Computed values

Calculations on the (10-11) surface of HfCu2 (P6/mmm) (6.7 Å film) with r2SCAN+SOC yield a work function of 4.02 eV.

Calculations on copper diphosphide (CuP2) (C2/c, #15) with DFT-r2SCAN yield an interband ε2 (0.5 eV) of 19, an interband ε2 (0.75 eV) of 15, an interband ε2 (1 eV) of 14, an interband ε2 (1.25 eV) of 8.7, an interband ε2 (1.5 eV) of 5.3 and an interband ε2 (2 eV) of 11.

With r2SCAN+rVV10 with HSE06 band edges, we obtain for monolayer Bi2Se3/W(110) (remark: the sheet didn't stay whole; this method failed a lab check: a barrier's change between two contacts, against spectra) a hole barrier of 1.344 eV.

With DFT-r2SCAN, we obtain for B2Dy2Na2O10Te (P21/c, #14) (absolute temperature 300 K) a frequency below which heat is carried (50%) of 55 cm-1 and a frequency below which heat is carried (90%) of 145 cm-1.

Calculations on CuSn2Ti6 (P-62m, #189) with DFT-PBEsol yield a lowest optical phonon at the zone centre (negative if imaginary) of 101.6 cm⁻¹, a resistivity from phonons at 300 K (in the basal plane) of 241.5 μΩ cm, a resistivity from phonons at 300 K (along c) of 35.12 μΩ cm, an electron-phonon coupling constant λ of 0.616 and an electrons' mean free path at 300 K of 1.800 nm.

In experiments on InP (P63mc), the band gap is 1.42 eV (nanostructure, 300 K, photoluminescence). Calculations on wurtzite InP (P63mc) (-4.5% biaxial strain in the (10-10) plane, other dimensions held) with DFT-HSE06 yield a theoretical smallest direct gap of 1.769 eV.

Calculations on CoCO3 (R-3c) with DFT-PBE yield a spin moment of Co of 2.49 μB.

With PBEsol+DMFT at 600 K with a fixed double counting, paramagnetic, we obtain for CoGa4Pd7 (Pm, #6) (double counting: fixed, bands: pbesol, kelvin: 600) a paramagnet's gap by DMFT of 0.0 eV, a mass enhancement by DMFT of 2.06, an electronic heat capacity coefficient γ by DMFT, per formula unit of 31.2 mJ/(mol K²), a paramagnet's largest lasting local moment along one axis by DMFT of 1.12 μB and a largest instantaneous local moment along one axis by DMFT of 1.69 μB.